The electron affinity of bromine is 325 kJ/mol. The electron affinity of krypton is not positive, as its atom forms no stable anion. The element rubidium has an electron affinity of 47 kJ/mol. The electron affinity of strontium is 5.0 kJ/mol. What is the electron affinity of yttrium? It is 30 kJ/mol. In the gas phase, zirconium has an electron affinity of 42 kJ/mol as a free atom. Niobium's electron affinity is 89 kJ/mol. The element molybdenum has an electron affinity of 72 kJ/mol. Ruthenium has an electron affinity of 101 kJ/mol. The electron affinity of rhodium is 110 kJ/mol.